Computed values

crystal	symmetry	case	method	remark	result	lab value
Mg6SiSn2	Immm	-	DFT-r2SCAN	-	formation energy from the elements -0.2 eV atom⁻¹	-
TiIrCuAl	F-43m	Pt substituting for Ir, 1 in 8	AM05	doubtful: it includes the strain energy of another functional's geometry	energy of substitution -0.3 eV	-
F6LiRbZn	P312	-	vdW-DF-C09	-	formation energy from the elements -2.2 eV atom⁻¹	-
Bi2SSeTe	P21/m	-	r2SCAN+D3(BJ)	-	softest optical mode frequency at q = 0 (negative if unstable) 37.33 cm^-1	-
GeNiU	Pnma	-	DFT-r2SCAN	-	mean formation energy of a set of vacancies 1.74 eV	-
As2Ga2Sr	P2/m	substitutional S impurity at the As site (SAs), site 2n at 0.24 0.5 0.02	r2SCAN with HSE06 band edges	further charges may be stable	(+/-) CTL above the VBM 0.75 eV; (+/-) CTL below the CBM 0.07 eV	-
Ca2Cl2CuO2	I4/mmm	-	DFT-r2SCAN	-	V/N 16 Å³ per atom	volume = 15.99 Å³/atom (diffraction)
PtRuSb6	C2/m	-	HSE06 with spin-orbit coupling	-	HSE06+SOC band gap 0.11 eV; E_inv (HSE06, negative for inverted bands) 0.11 eV; topological gap (HSE06) 0.00 eV	-